compound & space group & case & theory & volume [Å³ per atom] & experiment \\
\hline
Li$_{5}$Cr$_{2}$H$_{13}$ & P1 & - & DFT (r2SCAN) & 8.5 & - \\
L21 Co$_{2}$TaGa & - & - & DFT (PBE) & 13.2 & volume = 12.99 Å³/atom (diffraction) \\
SrAgTeF & P4/nmm & - & r2SCAN+rVV10 & 22.3 & - \\
Zn4P2Se & R-3m & - & r2SCANh & 20.4 & - \\
Li$_{2}$TeCl$_{6}$ & Pnnm & - & r2SCAN+rVV10 & 22.5 & - \\
delta-AuSn & P6$_{3}$/mmc & - & DFT (r2SCAN) & 23.0 & volume = 22.35 Å³/atom (diffraction) \\
ScGaN2 & P3m1 & +1% biaxial strain in the (0001) plane & DFT (PBEsol) & 12.8 & - \\
Li$_{4}$Sn & I$\bar{4}$2d & - & DFT (r2SCAN) & 18.7 & - \\
AuGa2 & Fm-3m & at 10 GPa & WC & 17.4 & AuGa2 (Fm-3m) at ambient pressure: volume = 18.57 Å³/atom (diffraction) \\
K$_{2}$CS$_{3}$ & C2/c & - & DFT (r2SCAN) & 26.9 & - \\
shandite-type Ni3Sn2S2 & R-3m & - & DFT (PBEsol) & 15.8 & volume = 16.19 Å³/atom (diffraction) \\
SrLa$_{2}$O$_{4}$ & Fd$\bar{3}$m & - & DFT (r2SCAN) & 19.6 & - \\
AlB2-type ZrB$_{2}$ & - & - & DFT (r2SCAN) & 10.3 & volume = 10.18 Å³/atom (diffraction) \\
Lu2SbHO2 & Fmm2 & - & r2SCAN+D3 & 15.5 & - \\
Ca$_{2}$PI & R$\bar{3}$m & - & optB88-vdW & 29.3 & volume = 29.75 Å³/atom (diffraction) \\
Y$_{2}$AlGe$_{2}$ & P4/mbm & - & DFT (r2SCAN) & 21.1 & - \\
antifluorite Na2Se & Fm-3m & +1.5% uniaxial strain along [001] & rSCAN & 26.2 & unstrained Na2Se (Fm-3m): volume = 26.31 Å³/atom (diffraction) \\
LiAlSiO$_{4}$ & P6$_{4}$22 & - & r2SCAN+rVV10 & 12.8 & LiAlSiO4 (Pna21): volume = 11.54 Å³/atom (diffraction) \\
Ti$_{2}$NbBr$_{6}$ & P$\bar{1}$ & NSP calculation & r2SCAN+D4 & 25.8 & - \\
Ca$_{2}$GeSiN$_{4}$ & I$\bar{4}$ & - & hybrid DFT (HSE06) & 12.6 & - \\
MAX-phase Ti$_{2}$CGe & - & - & RPBE & 13.8 & - \\
hexagonal Cs2KZn3As3 & P63/mmc & - & r2SCAN+rVV10 & 28.5 & - \\
berndtite (SnS$_{2}$) & P$\bar{3}$m1 & -2% (0001) biaxial strain & PBE+D3(BJ) & 22.0 & - \\
SbBr$_{2}$F & I$\bar{4}$ & - & PBE+D3 & 32.9 & - \\
CaAuZn$_{2}$P$_{2}$ & P6$_{3}$/mmc & - & r2SCAN+rVV10 & 19.0 & - \\
zinc-blende GaAs & - & +4.5% (001) biaxial strain & DFT (PBEsol) & 23.7 & unstrained GaAs (F-43m): volume = 22.59 Å³/atom (diffraction) \\
CsScCl$_{3}$ & P6$_{3}$/mmc & - & r2SCAN+rVV10 & 27.8 & volume = 28.28 Å³/atom (diffraction) \\
ZrTaSe & P4/nmm & - & r2SCAN+rVV10 & 20.1 & - \\
InGaSe$_{2}$ & P$\bar{3}$m1 & - & PBE+D3(BJ) & 26.8 & - \\
Ta$_{2}$Ir$_{2}$InSb & I$\bar{4}$2d & - & DFT (PBE) & 20.2 & - \\
Sc$_{2}$GaN$_{3}$ & I4/mmm & under uniaxial strain of -4.5% in the [001] direction & DFT (PBEsol) & 10.5 & - \\
rock-salt SrSe & Fm-3m & -1.2% biaxial strain in the (001) plane & PET-OMat-S (machine-learned potential) & 30.7 & unstrained SrSe (Fm-3m): volume = 30.23 Å³/atom (diffraction) \\